First-principles data

CoAl intermetallic (P2<sub>1</sub>3)
functional: PET-OMat-S (machine-learned potential)
mean atomic volume: 12.1 A^3/atom

ordered Sn<sub>0.3</sub>Si<sub>0.7</sub> (Imm2)
functional: PBEsol
mean atomic volume: 23.8 A^3/atom

ZnTaNO<sub>2</sub> (I4/mcm)
functional: MACE-MPA-0+D3(BJ) (machine-learned potential)
mean atomic volume: 11.5 A^3/atom

BSi<sub>2</sub>As (I-42d), external pressure of 1.5 GPa
functional: r2SCAN
mean atomic volume: 16.0 A^3/atom

FrK2TaTe4 (I-42m)
functional: r2SCAN+rVV10
mean atomic volume: 41.7 A^3/atom

CmPS<sub>3</sub> (P2<sub>1</sub>/m)
functional: HSE06+D3
mean atomic volume: 19.1 A^3/atom

wolframite-type ScTaO<sub>4</sub>
functional: PBE0
mean atomic volume: 11.6 A^3/atom

yttrium silicide YSi<sub>3</sub> (Cmcm)
functional: r2SCAN
mean atomic volume: 19.0 A^3/atom

vanadium cobalt boride V<sub>2</sub>Co<sub>3</sub>B<sub>2</sub> (Cmmm)
functional: r2SCAN
mean atomic volume: 9.8 A^3/atom

Ti<sub>7</sub>Bi intermetallic (I4/mmm)
functional: r2SCAN
mean atomic volume: 18.3 A^3/atom

La2PoO2 (I4/mmm)
functional: r2SCAN
mean atomic volume: 23.2 A^3/atom

Cm2O2(SO4) (C2/c)
functional: r2SCAN
mean atomic volume: 12.8 A^3/atom

ScWRu<sub>2</sub> intermetallic (P4/mmm)
functional: r2SCAN
mean atomic volume: 15.4 A^3/atom

MnP-type PdSi (Pnma)
functional: MACE-MPA-0 (machine-learned potential)
mean atomic volume: 14.7 A^3/atom
observed: volume = 14.65 Å³/atom (diffraction)

ordered Ba<sub>0.5</sub>Sr<sub>0.5</sub>TiO<sub>3</sub> (Fm-3m)
functional: HSE06
mean atomic volume: 12.2 A^3/atom

Pb4SnTe5 (I4/mmm)
functional: MACE-MPA-0 (machine-learned potential)
mean atomic volume: 34.9 A^3/atom

nickel zirconium selenide NiZr<sub>2</sub>Se<sub>6</sub> (C2/m)
functional: r2SCAN+rVV10
mean atomic volume: 23.3 A^3/atom

Na3BaCa2Sb2Bi (Amm2)
functional: PET-OMAD-S+D3(BJ) (machine-learned potential)
mean atomic volume: 28.6 A^3/atom

Cs2KPb2Cl7 (I4/mmm)
functional: r2SCAN+rVV10
mean atomic volume: 36.4 A^3/atom

cadmium sulfate (F-43m)
functional: r2SCAN
mean atomic volume: 23.9 A^3/atom
observed: CdSO4 (Pmn21): volume = 12.12 Å³/atom (diffraction)

Ta<sub>2</sub>PtPd intermetallic (Cmmm)
functional: optB88-vdW
mean atomic volume: 16.4 A^3/atom

Sr3NbV2O9 (P2)
functional: r2SCAN+U
mean atomic volume: 12.1 A^3/atom

SrHfO3 (Pnma)
functional: revTPSS
mean atomic volume: 13.7 A^3/atom

Cd<sub>4</sub>LaY intermetallic (F-43m)
functional: HSE06
mean atomic volume: 25.4 A^3/atom